DFT results

Task: estimate the r2SCAN meta-GGA result for the (112) Sc3Ag2Zn2 surface (I4mm, No. 107).
Answer: surface energy per unit area 1.4 J m⁻²

Q: What does the Bethe-Salpeter equation (on r2SCAN's bands) give for In2C4As2N2H16Se7 (C2/c, No. 15)?
A: The E_b^BSE (lowest singlet exciton) is 0.646 eV, the energy of the first bright exciton relative to the lowest singlet exciton is 67 meV, the E(first non-dark singlet) − E(S_1) is 64 meV, the total oscillator strength of the first bright excitonic transition is 0.12 per nm³, the f_osc (first bright exciton, optimal polarization) is 0.2 per nm³ and the ΔE_ST is 266.8 meV.

Task: estimate the PBEsol+DMFT result for a chromium-for-gallium substitution (Cr_Ga) in β-GaS (1 in every 16 substituted).
Answer: highest long-lived on-site d-electron moment in the paramagnetic (PM) phase 3.307 μB and largest equal-time local magnetic moment of any d shell 3.540 μB

Q: What does MN12-SX give for CaBe2N2 (I4/mcm, No. 140)?
A: The computed VBM–CBM gap is 4.0 eV.

Task: estimate the HSE06 hybrid DFT result for YbMn(PO4)2 (P-1, No. 2).
Answer: computed VBM–CBM gap 3.4 eV

Task: estimate the r2SCAN meta-GGA result for V2Co9Zn (P4/mmm, No. 123).
Answer: spectral reflectance R(λ) at 450 nm 62 %, spectral reflectance R(λ) at 550 nm 66 %, spectral reflectance R(λ) at 633 nm 68 % and spectral reflectance R(λ) at 650 nm 68 %

Q: What does HSE06 hybrid DFT give for ScAgGa (P-6m2, No. 187) (uniaxially strained by +0.75% along [1-100]) (remark: without LO-TO splitting)?
A: The highest optical phonon frequency at Γ is 211 cm-1.

In the lab, GeS (Pnma) shows a refractive index of 3.5 (single crystal, 298 K, zero-frequency limit, electronic part only) and an electronic permittivity of 14.8 (along c).
Task: estimate the r2SCAN+rVV10 shifted to the HSE06 gap result for GeS (P6_3mc, No. 186).
Answer: long-wavelength limit of the optical refractive index n_∞ 2.83, electronic part of the relative permittivity (ε_el) 7.98, RI at 589 nm 3.13, long-wavelength refractive-index anisotropy 0.168, birefringence Δn at 589 nm 0.088 and absorption threshold for vertical transitions at α = 1 μm⁻¹ 2.49 eV

Task: estimate the PET-MAD-S 1.6 (machine-learned potential) result for an antimony-for-selenium substitution (Sb_Se) (site 1 of 7) in TaMo3Se7Te (P1, No. 1) (1 in every 14 substituted) (remark: doubtful: it includes the strain energy of another functional's geometry).
Answer: ΔE_sub 1.7 eV

Task: estimate the HSE06 + SOC result for conduction-band electrons in Na2La2Ti3O10 (I4/mmm, No. 139).
Answer: Seebeck coefficient α for a doping density of 1e+18/cm³ at 900 K -561 μV/K, Seebeck coefficient α for a doping density of 1e+19/cm³ at 900 K -362 μV/K and Seebeck coefficient α for a doping density of 1e+20/cm³ at 900 K -166 μV/K

In experiments on Sc0.25Al0.75N (alloy, wurtzite, P63mc), the static permittivity is 22 (film, along c, 300 K, capacitance-voltage).
Q: What does r2SCAN meta-GGA give for ordered Sc0.25Al0.75N (Cm, No. 8)?
A: The static dielectric constant κ is 10.

Task: estimate the r2SCAN+rVV10 result for cubic BP (100)/tetragonal LaOF (001), coincidence cell 2.
Answer: closest atomic contact across the interface 1.43 Å